DFT results

Compound & Symmetry & Case & Method & Remark & Result & experimental value \\
\hline
monoclinic Ca$_2$In$_4$S$_5$O$_3$ & Cm, No. 8 & - & DFT-PBEsol & - & incompressibility 76 GPa & - \\
monoclinic Rb$_2$Te$_5$ & C2/m, No. 12 & - & DFT-HSE06 & - & lattice constant a 11.74 Å; unit-cell edge length b 9.350 Å; lattice constant c 5.788 Å; density 4.724 g/cm3; nearest-neighbor distance averaged over all atoms 3.080 Å; angle between the a and c axes of the conventional cell 116.5 ° & a = 12.144, b = 9.124, c = 5.75 Å (experimental cell quoted from ICSD 30734, on the paper's own axes) \\
rhombohedral NbMnC$_2$ & R-3m, No. 166 & double counting: fixed, bands: pbesol, kelvin: 600 & PBEsol+DMFT at 600 K with a fixed double counting & - & percentage of magnetic-ion-derived states at the poorer edge of the DMFT gap E$_g$, reported as 0 if E$_g$ is zero or set by a wide band 0.00 % & - \\
tetragonal Zr$_4$PdAg & P4/mmm, No. 123 & - & DFT-r2SCAN & - & zirconium 4d occupation number per atom 3.1; occupied Zr 4d band center relative to the Fermi level -1.60 eV; palladium 4d occupation number per atom 9.2; occupied Pd 4d band center relative to the Fermi level -3.80 eV; silver 4d occupation number per atom 9.7; occupied Ag 4d band center relative to the Fermi level -5.37 eV & - \\
C7H5NO5Pb & P21/c & - & r2SCAN+rVV10 & - & lead 6p occupation number per atom 0.9; barycentre of the filled part of the Pb 6p band referenced to the valence band edge E$_v$ -3.52 eV; carbon 2p occupation number per atom 2.5; barycentre of the filled part of the C 2p band referenced to the valence band edge E$_v$ -5.37 eV; oxygen 2p occupation number per atom 4.8; barycentre of the filled part of the O 2p band referenced to the valence band edge E$_v$ -3.32 eV & - \\
Cs2Co3(N3)8 & P21/c & - & DFT-r2SCAN & - & maximum sphere-projected spin moment 2.44 μB; mean spin splitting ⟨ΔE$_s$⟩ of the filled bands (topmost 1 eV) 0.007 eV; avg. spin splitting (CBM to CBM + 1 eV) 0.003 eV; energy difference E$_{non}$-AM − E$_{AM}$ between the most stable non-altermagnetic and altermagnetic orders 0.0 meV per magnetic atom & - \\
cubic MgW$_5$Se$_8$ & F-43m, No. 216 & - & DFT-PBEsol & - & volume 21 Å3/atom & - \\
orthorhombic TiOBr (titanium(III) oxybromide) & Pmmn, No. 59 & - & r2SCAN+U+rVV10 shifted to the HSE06 gap & - & theoretical absorption onset energy minus bandgap 0.79 eV; direct optical absorption onset E$_{onset}$ at 10 μm⁻¹ 4.60 eV; direct absorption coefficient at 589 nm 0.00 per μm; theoretical maximum power conversion efficiency of a 0.5 μm thick solar cell from direct absorption 4.6 % & - \\
orthorhombic Rb$_4$Mg$_3$Hg$_3$Te$_8$ & I222, No. 23 & - & r2SCAN+rVV10 & - & volume 36 Å3/atom & - \\
tetragonal Rb$_3$MnCl$_5$ & I4/mcm, No. 140 & - & r2SCAN+U+rVV10 & - & formation energy relative to the convex hull 19 meV/atom; density 3.01 g/cm3 & - \\
tetragonal Sr$_2$CaIrO$_6$ & I4/m, No. 87 & - & DFT-r2SCAN & - & absolute value of the nuclear quadrupole coupling constant of calcium 0.078 MHz; maximum calcium nuclear quadrupole resonance (NQR) frequency 0.017 MHz & - \\
tetragonal Sc$_5$MgGa$_4$ & P4/mmm, No. 123 & - & DFT-r2SCAN & - & intraband plasma frequency 2.96 eV; rms Fermi velocity ⟨v_F²⟩^(1/2) 3.57 ×10⁵ m/s; figure of merit ρ$_{0λ}$ 22.1 ×10⁻¹⁶ Ω m²; minimum plasma frequency 2.04 eV; maximum plasma energy ħω_p 3.33 eV; best-axis ρλ 17.4 ×10⁻¹⁶ Ω m² & - \\
ScIr2Ga2 & I4/mmm & - & vdW-DF & - & electronic density of states near the Fermi level (within about 0.2 eV) 0.539 states/eV per atom & - \\
tetragonal Mn$_3$MoCo$_4$ & I4/mmm, No. 139 & - & MACE-MPA-0 (machine-learned potential) & - & E$_{form}$ 0.0 eV per atom & - \\
orthorhombic SrRh$_2$Al$_3$ & Cmcm, No. 63 & - & DFT-r2SCAN & - & reflectivity (450 nm) 42 %; reflectivity (550 nm) 52 %; reflectivity (633 nm) 59 %; reflectivity (650 nm) 60 % & - \\
rock salt magnesium telluride & - & - & r2SCAN+rVV10 & - & volume 26 Å3/atom & MgTe (P63mc): volume = 33.00 Å³/atom (diffraction) \\
rhombohedral BaAg$_6$F$_{12}$ & R-3m, No. 166 & - & DFT-r2SCAN & - & volume 15 Å3/atom & - \\
wurtzite GaN & P63mc & Ca on Ga's site next to P on N's site & DFT-HSE06 & Ca_Ga–P_N can rearrange into a lower defect; shallow levels aren't counted & lowest stable net charge -1 e & - \\
Ag$_3$AsS$_3$(11-20)/PbS(100) & - & - & r2SCAN+rVV10 with HSE06 band edges & - & VBM of Ag$_3$AsS$_3$ relative to PbS -0.450 eV & - \\
K2Li4BiSb & Pmm2 & -2.25% uniaxial strain along [001] & DFT-r2SCAN & - & strain energy per atom 0.580 meV/atom; longitudinal stress in uniaxial tension (+) or compression (−) -0.301 GPa & - \\
SrAl$_3$In & I4/mmm, No. 139 & substitutionally disordered alloy & DFT-r2SCAN & - & volume 24 Å3/atom & - \\
double perovskite barium indium tantalate & - & - & phonons at Γ and the response to a field (r2SCAN) & - & low-frequency dielectric constant used as input to AMSET 26.1; effective polar-optical-phonon (POP) energy 62 meV & - \\
orthorhombic (SCl$_3$)(AsF$_6$) & P2$_1$2$_1$2$_1$, No. 19 & - & r2SCAN+rVV10 & - & density of states effective mass for electrons 13 m_0; effective DOS N$_c$ (T = 300 K) 1.1e+21 cm^-3; splitting between the lowest and second-lowest conduction bands 0.00 eV; effective mass of holes 16 m_0; valence-band density-of-states effective mass 14 m_0; effective density of states in the valence band at 300 K 1.3e+21 cm^-3 & - \\
monoclinic Ca$_2$Ga$_3$Ge & Cm, No. 8 & - & DFT-r2SCAN & - & colour parameter L* 78; a* coordinate in CIELAB color space -1; b* coordinate in CIELAB colour space -7; CIELAB chroma 7 & - \\
cubic Cu$_3$BiO$_4$ & Pm-3n, No. 223 & S incorporated on the O sublattice (S$_{O}$), 1/16 substitution & SevenNet-l3i5 (machine-learned potential) & - & substitutional energy 1.8 eV & - \\
tetragonal Al$_4$NSb$_3$ & I-42m, No. 121 & uniaxially strained by +1.5% along [110] & DFT-r2SCAN & - & softest optical mode frequency at q = 0 (negative if unstable) 90.83 cm⁻¹ & - \\
cubic TaWCr$_2$ & Fm-3m, No. 225 & - & DFT (LDA) & - & volume 14 Å3/atom & - \\
monoclinic Sr$_3$Zn$_2$Al$_4$ & C2/m, No. 12 & - & DFT-r2SCAN & - & V$_{zz}$ at the Zn nucleus 4.90 ×10²¹ V/m²; EFG asymmetry parameter η at the Zn site 0.33; absolute value of the nuclear quadrupole coupling constant of zinc 14.5 MHz; maximum zinc nuclear quadrupole resonance (NQR) frequency 4.25 MHz & - \\
tetragonal Ta$_4$Mn & I4/m, No. 87 & - & DFT (LDA) & - & electronic density of states near the Fermi level (within about 0.2 eV) 0.848 states/eV per atom & - \\
C18H16Cl2N4Pd & P-1 & - & r2SCAN+rVV10 shifted to the HSE06 gap & - & refractive index n (λ → ∞) 1.82; electronic part of the relative permittivity (ε$_{el}$) 3.30; n at 589 nm 1.86; long-wavelength birefringence 0.302; birefringence value (Δn) at λ = 589 nm 0.328; Abbe number 27 & - \\
ScTiSbO6 & P-31c & interstitial H, in the growth that favours it most & r2SCAN with HSE06 band edges & further charges may be stable & formation energy (charge +1, Fermi level at VBM) -2.70 eV; formation energy (charge 0, Fermi level at VBM) 1.01 eV & - \\
Sr3YFe2O9 & P-3m1 & - & r2SCAN+U & - & wavelength at the reflectance minimum 550 nm; reflectance at the local minimum of the reflection spectrum 15 % & - \\